Computed values

Crystal & Space group & Case & lab value & Method & Result \\
\hline
cobalt vanadium oxide Co$_{3}$V$_{2}$O$_{8}$ & R$\bar{3}$m, rhombohedral & - & Co3V2O8 (orthorhombic, Cmce): density 4.7 g/cm³ & r²SCAN+rVV10 & mass density 4.86 g cm⁻³ \\
tetragonal SnHgCs$_{2}$Te$_{4}$ & I$\bar{4}$2m & - & - & r2SCAN meta-GGA & calculated energy band gap 0.99 eV \\
ordered As$_{2}$Te$_{0.5}$Se$_{2.5}$ & P1, triclinic & - & - & r2SCAN meta-GGA & mass density 4.28 g cm⁻³; decomposition energy ΔE$_{d}$ (compound minus competing phases) 34 meV atom⁻¹; atomization energy per atom 2.72 eV atom⁻¹ \\
Tc$_{4}$Rh$_{3}$B$_{2}$C$_{2}$ & Fmmm, orthorhombic & - & - & DFT-LDA & TDDFT absorption depth at 30.4 nm 12.4 nm; TDDFT absorption depth at 58.4 nm 5.1 nm; TD-DFT reflectivity R at λ = 30.4 nm 1.23 %; TD-DFT reflectivity R at λ = 58.4 nm 26.4 % \\
lithium copper iodide LiCu$_{3}$I$_{4}$ & P$\bar{4}$3m, cubic & - & - & HSE06 hybrid DFT & calculated minimum direct energy gap 3.23 eV \\
In$_{2}$AlP$_{2}$As & I$\bar{4}$m2, tetragonal & - & - & DFT-LDA & mean atomic volume 23.8 A^3/atom \\
CaNiSn & P4/nmm & - & - & r2SCAN meta-GGA & mass density 5.38 g cm⁻³; DOS(E$_{F}$) 0.71 per eV per atom \\
lead vanadium oxide PbV$_{2}$O$_{6}$ & C2/c, monoclinic & - & PbV2O6 (Pnma): band gap 2.6 eV & r²SCAN+rVV10 & calculated energy band gap 1.91 eV \\
Li-Ba-Mg compound Li$_{3}$BaMg & Cm, monoclinic & - & - & GGA-PBEsol & mass density 2.13 g cm⁻³; DOS(E$_{F}$) 0.82 per eV per atom \\
Sn$_{3}$Ge$_{5}$S$_{4}$Se$_{4}$ & Pm, monoclinic & two-dimensional (2D) nanosheet, layer count 1 & - & r²SCAN+rVV10 & ΔE$_{f}$ -0.28 eV atom⁻¹ \\
KHoTi2O6 & Pmc21 & - & - & GGA-PBEsol & algebraically smallest principal piezoelectric strain constant under a polar-axis field -5.1 pC/N; highest piezoelectric coupling k² for thickness-shear vibration 33.4 %; largest thin-film transverse piezoelectric coefficient e31,f 3.15 C m⁻²; max. harvester FoM e$_{31}$,f²/ε 18.2 GPa \\
CsCd$_{4}$As$_{2}$I$_{3}$ & P$\bar{4}$m2, tetragonal & - & - & r2SCAN meta-GGA & mass density 5.06 g cm⁻³; decomposition energy ΔE$_{d}$ (compound minus competing phases) 22 meV atom⁻¹; atomization energy per atom 2.11 eV atom⁻¹ \\